Within DFT (PBEsol), Rb2TeI6 (Fm-3m) (remark: without LO-TO splitting) is found to have a highest-frequency Γ mode without LO–TO splitting of 164 cm^-1.
Within B3LYP, cubic BAs (remark: without LO-TO splitting) is found to have a highest-frequency Γ mode without LO–TO splitting of 695 cm^-1. Experimentally, BAs (F-43m) has a highest zone-centre phonon of 697.7 cm⁻¹ (zinc blende, single crystal, Raman spectroscopy).
scheelite-type CaMoO4 (I41/a) (+1% biaxial strain in the (001) plane) was studied in r2SCAN meta-GGA (remark: without LO-TO splitting), where its highest-frequency Γ mode without LO–TO splitting equals 891 cm^-1. In experiments on unstrained CaMoO4 (scheelite, I41/a), the highest zone-centre phonon is 880 cm⁻¹ (powder, Raman).
CaY2P (R-3m) was studied in DFT (PBEsol) (remark: without LO-TO splitting), where its highest-frequency Γ mode without LO–TO splitting equals 316 cm^-1.